Calculated properties

[r2SCAN, from the Fermi surface] tetragonal Zn₂PdNi₂ in I4/mmm, No. 139: directionally averaged Drude plasma energy = 5.29 eV
[MACE-MPA-0 (machine-learned potential)] monoclinic Ga₂InScO₆ in Cm, No. 8: ΔEf = -2.3 eV/atom
[r2SCAN] tetragonal Rh₂CsAs₂ in I4/mmm, No. 139: ΔEf = -0.7 eV/atom
[RPBE] rock salt MgS in Fm3̄m, No. 225, under uniaxial strain of +3% in the [001] direction: calculated Eg = 2.8 eV
[HSE06 configuration-coordinate curves, with band edges from PBE+U shifted to HSE06] 4-nm-thick Sr-doped Ga₁₉In₁₇N₃₆: capture barrier for electrons = 0.0780 eV
[PBE+D3(BJ)] monoclinic NbS₂Cl₂ in C2/m, No. 12, 2D slab, 1L: energy of cleavage = 0.3 J m⁻²
[PBEsol] tetragonal VYO₄ in I4₁/amd, No. 141: shear modulus (VRH average) = 50.58 GPa, VRH-averaged elastic modulus E = 135.2 GPa, elastic constant C11 = 247.1 GPa, elastic constant C12 = 50.50 GPa, elastic constant C13 = 87.36 GPa; vs observed: Young's modulus 133 GPa, C11 244.5 GPa (zircon, 300 K, ultrasonic), C12 48.9 GPa, C13 81.2 GPa
[PBE+D3(BJ)] 3R-MoS₂ in R3m, No. 160, 2D slab, 4-layer-thick film: energy of cleavage = 0.6 J m⁻²